Computed values

## iron zirconium fluoride FeZrF6 (space group Immm, no. 71)
GW (G0W0@r2SCAN) results
calculated band gap: 4.87 eV

## NbCr3Al2C2 (space group P3m1), -1% biaxial strain in the (0001) plane
r2SCAN+rVV10 results
calculated band gap: 0.00 eV

## Ti2F3Br3 (space group Amm2, no. 38)
PBEsol+DMFT results
calculated band gap: 0.00 eV

## gadolinium manganite (GdMnO3) (space group Pnma, no. 62)
HSE06+D3 results
calculated band gap: 2.03 eV
experiment: band gap = 1.2 eV (UV-visible absorption)

## LaSi3N5 (space group P212121)
HSE06 hybrid DFT results
calculated band gap: 4.72 eV
experiment: optical gap = 4.5 eV (as the onset of absorption, at an unstated temperature, by diffuse reflectance)

## aluminum bismuth phosphide Al2BiP (space group I-42d, no. 122)
r2SCAN+rVV10 results
calculated band gap: 1.15 eV

## GaAlSeS (space group P3m1), sheet, 1 layer
N12-SX results
calculated band gap: 2.89 eV

## sodium thallium manganese chloride Na2TlMnCl8 (space group P-1, no. 2)
HSE06 hybrid DFT results
calculated band gap: 2.30 eV

## SnICl (space group Pnma, no. 62)
HSE06 hybrid DFT results
calculated band gap: 3.15 eV

## sodium hexafluoroscandate (Na3ScF6) (space group P2_1/c, no. 14)
HSE06 hybrid DFT results
calculated band gap: 9.48 eV

## lithium lead bismuth telluride LiPb2BiTe4 (space group P2/m, no. 10)
HSE06 hybrid DFT results
calculated band gap: 0.40 eV

## Ag2ZnSiS2Se2 (space group C2, no. 5)
HSE06 hybrid DFT results
calculated band gap: 1.84 eV

## cesium tetraiodozincate (Cs2ZnI4) (space group Pnma, no. 62)
r2SCAN+rVV10 results
calculated band gap: 3.83 eV

## cesium potassium cerium fluoride CsKCeF6 (space group P-31c, no. 163)
HSE06 hybrid DFT results
calculated band gap: 5.53 eV

## C4H4I2 (space group P-1, no. 2)
rVV10 results
calculated band gap: 2.42 eV

## Ba2HfSeS3 (space group Immm)
HSE06 hybrid DFT results
calculated band gap: 1.52 eV

## palladium bismuth antimonide Pd2BiSb (space group P-6m2, no. 187)
HSE06 hybrid DFT results
calculated band gap: 0.00 eV

## LaAg2BiO2Se2 (space group P4mm, no. 99)
HSE06 hybrid DFT results
calculated band gap: 1.13 eV

## CaAgAs (space group P63mc)
N12-SX results
calculated band gap: 0.42 eV

## intermetallic Au3Cu2(001) surface (space group C2/m, no. 12), 4.5 Å film
HSE03+SOC results
calculated band gap: 0.00 eV

## cesium potassium thallium bromide Cs2K3TlBr6 (space group C2/m, no. 12)
HSE06 hybrid DFT results
calculated band gap: 4.76 eV

## Rb2TeI4 (space group I4/mmm, no. 139)
HSE06 hybrid DFT results
calculated band gap: 2.24 eV

## intermetallic NiPt2Zn (space group I4/mmm, no. 139)
r2SCAN meta-GGA results
calculated band gap: 0.00 eV

## strontium palladium hydride Sr2PdH4 (space group I4/mmm, no. 139)
HSE06 hybrid DFT results
calculated band gap: 1.40 eV